compound & symmetry & experimental value & functional & result \\
\hline
Ni$_{2}$ScZr$_{3}$ & No. 26 & - & DFT (r2SCAN) & field gradient Vzz (Sc) -1.59 ×10²¹ V/m²; field gradient's asymmetry (Sc) 0.45; quadrupole coupling size (Sc) 8.47 MHz; highest NQR line (Sc) 1.78 MHz \\
B$_{2}$OsY & No. 62 & - & DFT (r2SCAN) & field gradient Vzz (Y) 3.17 ×10²¹ V/m²; field gradient's asymmetry (Y) 0.10; field gradient's asymmetry (B) 0.88; quadrupole coupling size (B) 0.343 MHz; highest NQR line (B) 0.192 MHz \\
calcium carbonate (CaCO$_{3}$) & No. 2 & CaCO3 (Pnma): quadrupole coupling 0.25 MHz (for Ca, give or take 0.05, for ⁴³Ca, by solid-state nuclear magnetic resonance, on powdered pearl and coral) & DFT (r2SCAN) & field gradient Vzz (Ca) -1.48 ×10²¹ V/m²; field gradient's asymmetry (Ca) 0.94; quadrupole coupling size (Ca) 1.46 MHz; highest NQR line (Ca) 0.283 MHz; field gradient Vzz (C) 3.14 ×10²¹ V/m²; field gradient's asymmetry (C) 0.08 \\
AlGa$_{12}$Zn$_{6}$ & No. 148 & - & DFT (r2SCAN) & field gradient Vzz (Zn) 2.44 ×10²¹ V/m²; field gradient's asymmetry (Zn) 0.67; quadrupole coupling size (Zn) 7.20 MHz; highest NQR line (Zn) 2.01 MHz; field gradient Vzz (Al) 3.38 ×10²¹ V/m²; field gradient's asymmetry (Al) 0.00 \\